| Formula | Space group | Case | Method | Result | experimental value |
|---|---|---|---|---|---|
| Ba<sub>3</sub>NaSbO<sub>6</sub> | R-3c | element: Sb | r²SCAN, harmonic | lowest optical phonon at Γ (negative if imaginary) by r2SCAN 80 cm⁻¹; highest phonon at Γ without the LO shift by r2SCAN 609 cm⁻¹; lowest phonon among the waves that double the cell (negative if imaginary) by r2SCAN 60 cm⁻¹; most imaginary phonon (negative, or 0 if there is none) by r2SCAN 0 cm⁻¹; top of the phonon spectrum by r2SCAN 615 cm⁻¹; mean phonon frequency by r2SCAN 268 cm⁻¹ | - |
| GaSr<sub>2</sub>SbO<sub>6</sub> | R-3 | - | r²SCAN, harmonic | lowest optical phonon at Γ (negative if imaginary) by r2SCAN 40 cm⁻¹; highest phonon at Γ without the LO shift by r2SCAN 784 cm⁻¹; lowest phonon among the waves that double the cell (negative if imaginary) by r2SCAN 66 cm⁻¹; most imaginary phonon (negative, or 0 if there is none) by r2SCAN 0 cm⁻¹; top of the phonon spectrum by r2SCAN 786 cm⁻¹; mean phonon frequency by r2SCAN 320 cm⁻¹ | - |
| CuNaH<sub>3</sub> | Pm-3m | - | r²SCAN, harmonic | lowest optical phonon at Γ (negative if imaginary) by r2SCAN 192 cm⁻¹; highest phonon at Γ without the LO shift by r2SCAN 1342 cm⁻¹; lowest phonon among the waves that double the cell (negative if imaginary) by r2SCAN -305 cm⁻¹; most imaginary phonon (negative, or 0 if there is none) by r2SCAN -305 cm⁻¹; top of the phonon spectrum by r2SCAN 1370 cm⁻¹; frequency of the octahedra's tilt (negative if imaginary) by r2SCAN 585 cm⁻¹ | - |
| PtLaSb | F-43m | element: Pt | r²SCAN, harmonic | lowest optical phonon at Γ (negative if imaginary) by r2SCAN 79 cm⁻¹; highest phonon at Γ without the LO shift by r2SCAN 152 cm⁻¹; lowest phonon among the waves that double the cell (negative if imaginary) by r2SCAN 38 cm⁻¹; most imaginary phonon (negative, or 0 if there is none) by r2SCAN 0 cm⁻¹; top of the phonon spectrum by r2SCAN 169 cm⁻¹; mean phonon frequency by r2SCAN 99 cm⁻¹ | - |
| potassium tetrathioantimonate (K<sub>3</sub>SbS<sub>4</sub>) | I-43m | - | r²SCAN+rVV10, harmonic | lowest optical phonon at Γ (negative if imaginary) by r2SCAN 70 cm⁻¹; highest phonon at Γ without the LO shift by r2SCAN 357 cm⁻¹; lowest phonon among the waves that double the cell (negative if imaginary) by r2SCAN -39 cm⁻¹; most imaginary phonon (negative, or 0 if there is none) by r2SCAN -39 cm⁻¹; top of the phonon spectrum by r2SCAN 378 cm⁻¹ | K3SbS4 (Cmc21): highest zone-centre phonon = 390 cm⁻¹ (powder, Raman) |
| CsV<sub>3</sub>O<sub>12</sub>SeTe | P6<sub>3</sub> | - | r²SCAN, harmonic | lowest optical phonon at Γ (negative if imaginary) by r2SCAN 51 cm⁻¹; highest phonon at Γ without the LO shift by r2SCAN 969 cm⁻¹; lowest phonon among the waves that double the cell (negative if imaginary) by r2SCAN 32 cm⁻¹; most imaginary phonon (negative, or 0 if there is none) by r2SCAN 0 cm⁻¹; top of the phonon spectrum by r2SCAN 975 cm⁻¹; mean phonon frequency by r2SCAN 385 cm⁻¹ | - |
| Co<sub>2</sub>YSi<sub>2</sub> | I4/mmm | element: Y | r²SCAN+rVV10, harmonic | lowest optical phonon at Γ (negative if imaginary) by r2SCAN 180 cm⁻¹; highest phonon at Γ without the LO shift by r2SCAN 417 cm⁻¹; lowest phonon among the waves that double the cell (negative if imaginary) by r2SCAN 134 cm⁻¹; most imaginary phonon (negative, or 0 if there is none) by r2SCAN 0 cm⁻¹; top of the phonon spectrum by r2SCAN 417 cm⁻¹; mean phonon frequency by r2SCAN 269 cm⁻¹ | - |
| CsSrAs | P4/nmm | element: Sr | r²SCAN, harmonic | lowest optical phonon at Γ (negative if imaginary) by r2SCAN 31 cm⁻¹; highest phonon at Γ without the LO shift by r2SCAN 154 cm⁻¹; lowest phonon among the waves that double the cell (negative if imaginary) by r2SCAN 12 cm⁻¹; most imaginary phonon (negative, or 0 if there is none) by r2SCAN 0 cm⁻¹; top of the phonon spectrum by r2SCAN 178 cm⁻¹; mean phonon frequency by r2SCAN 88 cm⁻¹ | - |
| ThCs<sub>2</sub>Br<sub>6</sub> | Fm-3m | - | r²SCAN+rVV10, harmonic | lowest optical phonon at Γ (negative if imaginary) by r2SCAN 16 cm⁻¹; highest phonon at Γ without the LO shift by r2SCAN 193 cm⁻¹; lowest phonon among the waves that double the cell (negative if imaginary) by r2SCAN 19 cm⁻¹; most imaginary phonon (negative, or 0 if there is none) by r2SCAN 0 cm⁻¹; top of the phonon spectrum by r2SCAN 213 cm⁻¹; mean phonon frequency by r2SCAN 81 cm⁻¹ | - |
| 3R-copper aluminum dioxide | - | - | r²SCAN, harmonic | lowest optical phonon at Γ (negative if imaginary) by r2SCAN 158 cm⁻¹; highest phonon at Γ without the LO shift by r2SCAN 773 cm⁻¹; lowest phonon among the waves that double the cell (negative if imaginary) by r2SCAN 77 cm⁻¹; most imaginary phonon (negative, or 0 if there is none) by r2SCAN 0 cm⁻¹; top of the phonon spectrum by r2SCAN 881 cm⁻¹; mean phonon frequency by r2SCAN 420 cm⁻¹ | highest zone-centre phonon = 767.2 cm⁻¹ (rhombohedral delafossite, Raman spectroscopy) |
| OsTcWSc | F-43m | - | r²SCAN, harmonic | lowest optical phonon at Γ (negative if imaginary) by r2SCAN 149 cm⁻¹; highest phonon at Γ without the LO shift by r2SCAN 297 cm⁻¹; lowest phonon among the waves that double the cell (negative if imaginary) by r2SCAN 115 cm⁻¹; most imaginary phonon (negative, or 0 if there is none) by r2SCAN 0 cm⁻¹; top of the phonon spectrum by r2SCAN 329 cm⁻¹; mean phonon frequency by r2SCAN 195 cm⁻¹ | - |
| Zr<sub>2</sub>NaH<sub>3</sub>O<sub>3</sub> | R3m | element: Na | r²SCAN+rVV10, harmonic | lowest optical phonon at Γ (negative if imaginary) by r2SCAN 93 cm⁻¹; highest phonon at Γ without the LO shift by r2SCAN 1460 cm⁻¹; lowest phonon among the waves that double the cell (negative if imaginary) by r2SCAN -58 cm⁻¹; most imaginary phonon (negative, or 0 if there is none) by r2SCAN -58 cm⁻¹; top of the phonon spectrum by r2SCAN 1496 cm⁻¹ | - |
| sodium lanthanum oxide (NaLaO<sub>2</sub>) | R-3m | element: Na | r²SCAN, harmonic | lowest optical phonon at Γ (negative if imaginary) by r2SCAN 103 cm⁻¹; highest phonon at Γ without the LO shift by r2SCAN 425 cm⁻¹; lowest phonon among the waves that double the cell (negative if imaginary) by r2SCAN 33 cm⁻¹; most imaginary phonon (negative, or 0 if there is none) by r2SCAN 0 cm⁻¹; top of the phonon spectrum by r2SCAN 515 cm⁻¹; mean phonon frequency by r2SCAN 226 cm⁻¹ | - |
| MS2-lithium monoboride | - | - | r²SCAN+rVV10, harmonic | lowest optical phonon at Γ (negative if imaginary) by r2SCAN 40 cm⁻¹; highest phonon at Γ without the LO shift by r2SCAN 699 cm⁻¹; lowest phonon among the waves that double the cell (negative if imaginary) by r2SCAN 35 cm⁻¹; top of the phonon spectrum by r2SCAN 832 cm⁻¹ | - |
| LaIrGe | I41md | element: Ge | r²SCAN, harmonic | lowest optical phonon at Γ (negative if imaginary) by r2SCAN 32 cm⁻¹; highest phonon at Γ without the LO shift by r2SCAN 245 cm⁻¹; lowest phonon among the waves that double the cell (negative if imaginary) by r2SCAN 21 cm⁻¹; most imaginary phonon (negative, or 0 if there is none) by r2SCAN 0 cm⁻¹; top of the phonon spectrum by r2SCAN 246 cm⁻¹; mean phonon frequency by r2SCAN 122 cm⁻¹ | - |
| Sn<sub>2</sub>CuIrHf<sub>2</sub> | I-42d | element: Sn | r²SCAN, harmonic | lowest optical phonon at Γ (negative if imaginary) by r2SCAN 81 cm⁻¹; highest phonon at Γ without the LO shift by r2SCAN 209 cm⁻¹; lowest phonon among the waves that double the cell (negative if imaginary) by r2SCAN 61 cm⁻¹; most imaginary phonon (negative, or 0 if there is none) by r2SCAN 0 cm⁻¹; top of the phonon spectrum by r2SCAN 214 cm⁻¹; mean phonon frequency by r2SCAN 145 cm⁻¹ | - |
| double perovskite UMgBa<sub>2</sub>O<sub>6</sub> | - | - | r²SCAN, harmonic | lowest optical phonon at Γ (negative if imaginary) by r2SCAN -6 cm⁻¹; highest phonon at Γ without the LO shift by r2SCAN 751 cm⁻¹; lowest phonon among the waves that double the cell (negative if imaginary) by r2SCAN 67 cm⁻¹; top of the phonon spectrum by r2SCAN 751 cm⁻¹; frequency of the octahedra's tilt (negative if imaginary) by r2SCAN -6 cm⁻¹ | highest zone-centre phonon = 753 cm⁻¹ (powder, Raman) |
| Hf2RuPdSn2 | P-4m2 | element: Sn | r²SCAN, harmonic | lowest optical phonon at Γ (negative if imaginary) by r2SCAN 78 cm⁻¹; highest phonon at Γ without the LO shift by r2SCAN 181 cm⁻¹; lowest phonon among the waves that double the cell (negative if imaginary) by r2SCAN 44 cm⁻¹; most imaginary phonon (negative, or 0 if there is none) by r2SCAN 0 cm⁻¹; top of the phonon spectrum by r2SCAN 199 cm⁻¹; mean phonon frequency by r2SCAN 127 cm⁻¹ | - |
| ReMgH<sub>9</sub> | R3 | - | r²SCAN+rVV10, harmonic | lowest optical phonon at Γ (negative if imaginary) by r2SCAN 153 cm⁻¹; highest phonon at Γ without the LO shift by r2SCAN 2140 cm⁻¹; lowest phonon among the waves that double the cell (negative if imaginary) by r2SCAN 20 cm⁻¹; most imaginary phonon (negative, or 0 if there is none) by r2SCAN 0 cm⁻¹; top of the phonon spectrum by r2SCAN 2141 cm⁻¹; mean phonon frequency by r2SCAN 989 cm⁻¹ | - |
| cubic K2PtBr6 | Fm-3m | - | r²SCAN+rVV10, harmonic | lowest optical phonon at Γ (negative if imaginary) by r2SCAN -27 cm⁻¹; highest phonon at Γ without the LO shift by r2SCAN 239 cm⁻¹; lowest phonon among the waves that double the cell (negative if imaginary) by r2SCAN -26 cm⁻¹; most imaginary phonon (negative, or 0 if there is none) by r2SCAN -27 cm⁻¹; top of the phonon spectrum by r2SCAN 245 cm⁻¹ | highest zone-centre phonon = 251 cm⁻¹ (cubic, powder, infrared and INS) |
| dicesium telluride (Cs<sub>2</sub>Te) | Fm-3m | - | r²SCAN+rVV10, harmonic | lowest optical phonon at Γ (negative if imaginary) by r2SCAN 55 cm⁻¹; highest phonon at Γ without the LO shift by r2SCAN 78 cm⁻¹; lowest phonon among the waves that double the cell (negative if imaginary) by r2SCAN 22 cm⁻¹; most imaginary phonon (negative, or 0 if there is none) by r2SCAN 0 cm⁻¹; top of the phonon spectrum by r2SCAN 101 cm⁻¹; mean phonon frequency by r2SCAN 55 cm⁻¹ | - |
| NiCa<sub>4</sub>O<sub>6</sub> | R-3c | element: Ca | r²SCAN, harmonic | lowest optical phonon at Γ (negative if imaginary) by r2SCAN 121 cm⁻¹; highest phonon at Γ without the LO shift by r2SCAN 580 cm⁻¹; lowest phonon among the waves that double the cell (negative if imaginary) by r2SCAN 90 cm⁻¹; most imaginary phonon (negative, or 0 if there is none) by r2SCAN 0 cm⁻¹; top of the phonon spectrum by r2SCAN 615 cm⁻¹; mean phonon frequency by r2SCAN 336 cm⁻¹ | - |
| Cs2SrBr2Cl2 | I4/mmm | - | r²SCAN+rVV10, harmonic | lowest optical phonon at Γ (negative if imaginary) by r2SCAN 34 cm⁻¹; highest phonon at Γ without the LO shift by r2SCAN 271 cm⁻¹; lowest phonon among the waves that double the cell (negative if imaginary) by r2SCAN 12 cm⁻¹; most imaginary phonon (negative, or 0 if there is none) by r2SCAN 0 cm⁻¹; top of the phonon spectrum by r2SCAN 290 cm⁻¹; mean phonon frequency by r2SCAN 87 cm⁻¹ | - |
| MgCuCsTe<sub>2</sub> | I-4m2 | element: Cu | r²SCAN+rVV10, harmonic | lowest optical phonon at Γ (negative if imaginary) by r2SCAN 56 cm⁻¹; highest phonon at Γ without the LO shift by r2SCAN 287 cm⁻¹; lowest phonon among the waves that double the cell (negative if imaginary) by r2SCAN 32 cm⁻¹; most imaginary phonon (negative, or 0 if there is none) by r2SCAN 0 cm⁻¹; top of the phonon spectrum by r2SCAN 293 cm⁻¹; mean phonon frequency by r2SCAN 112 cm⁻¹ | - |